{"compound": "LaIr5 on CdZnTe2(110)", "method": "r²SCAN with HSE06 band edges", "remark": "this method failed its lab check", "Φ_Bn [eV]": 0.26, "Φ_Bp [eV]": 1.22}
{"compound": "tetragonal YCuAgSi2", "space_group": "I-4m2, #119", "method": "r2SCAN", "closest Si–Si contact distance [Å]": 2.31, "shortest Ag–Si distance [Å]": 2.48, "shortest Cu–Si distance [Å]": 2.48, "shortest Y–Si distance [Å]": 3.09}
{"compound": "Cu3MgFe2O8", "space_group": "R-3m", "system": "neutral O vacancy", "method": "r²SCAN with the RPA's correction", "RPA-corrected E_f(V_O) [eV]": 1.39}
{"compound": "NaAlH4", "space_group": "I41/a", "method": "r2SCAN", "remark": "without LO-TO splitting", "highest phonon wavenumber at q = 0 (without LO–TO splitting) [1/cm]": 1814, "expt.": "highest zone-centre phonon = 1762 cm⁻¹ (Raman)"}